{"compound": "Rb2SICl3Br2", "space_group": "Fmm2, orthorhombic", "system": "in the unit cell of Cs2SICl3Br2", "method": "LDA", "computed smallest direct gap [eV]": 1.195}
{"compound": "indium(I) bromide (InBr)", "space_group": "Cmcm, orthorhombic", "method": "GW (G0W0@LDA)", "computed smallest direct gap [eV]": 1.667, "experiment": "smallest direct gap 2.33 eV (2 K, polarised reflection)"}
{"compound": "P63/mmc MoSe2(0001) on Pnma SrCO3(001)", "method": "r2SCAN+rVV10", "work of separation [J/m²]": 0.302, "shortest distance across [Å]": 3.09, "interface dipole [eV]": 0.293}
{"compound": "cubic VN(100) contact to cubic SrSe(100)", "method": "r2SCAN+rVV10 with HSE06 band edges", "remark": "this method failed a lab check: a barrier's change between two metals on one substrate", "electron barrier [eV]": 1.30, "hole barrier [eV]": 1.64}
{"compound": "KGeO(PO4)", "space_group": "Pna21", "system": "V on Ge's site, site 4a at 0.13 0.5 0.56", "method": "r2SCAN with HSE06 band edges", "remark": "further charges may be stable", "unpaired electrons (charge +1)": 0.00, "unpaired electrons (charge 0)": 1, "unpaired electrons (charge -1)": 2}
{"compound": "TaMo2S3Se3", "space_group": "Cm", "system": "+0.5% biaxial strain in the (001) plane", "method": "rev-vdW-DF2", "volume [Å³/atom]": 19.7}
{"compound": "MgY3Sn2", "space_group": "P4/mmm, tetragonal", "method": "vdW-DF-cx", "energy of formation [eV/atom]": -0.55}
{"compound": "AgAsTeO6", "space_group": "P-31c", "system": "interstitial H, in equilibrium with the phases into which the crystal would decompose", "method": "r2SCAN with HSE06 band edges", "remark": "further charges may be stable", "formation energy with Fermi level at valence band top (charge +1) [eV]": -0.30, "formation energy with Fermi level at valence band top (charge -1) [eV]": 3.57}
{"compound": "LaCuAu11", "space_group": "C2/m, monoclinic", "method": "r2SCAN", "unscreened plasma energy of free electrons [eV]": 4.56, "least unscreened plasma energy over polarisations [eV]": 3.91, "plasmonic quality −ε1/ε2 at 633 nm": 0.72, "sunlight absorbed by an opaque piece [%]": 32, "daylight through a 10 nm film [%]": 33, "width of hyperbolic range [eV]": 0.00}
{"compound": "Ag6InGa2", "space_group": "P-1, triclinic", "method": "r2SCAN", "width of hyperbolic range [eV]": 0.00, "mean interband ε2 from 800 to 2500 nm": 55}
{"compound": "P63/mcm Zr5Si3(0001) on P-3m1 AgScSe2(0001)", "method": "r2SCAN+rVV10 with HSE06 band edges", "remark": "this method failed a lab check: a barrier's change between two metals on one substrate", "electron barrier [eV]": 0.335, "hole barrier [eV]": 1.02}
{"compound": "Ba2AuBi", "space_group": "Fm-3m", "method": "HISS+SOC", "remark": "without LO-TO splitting", "top optical phonon [cm-1]": 85}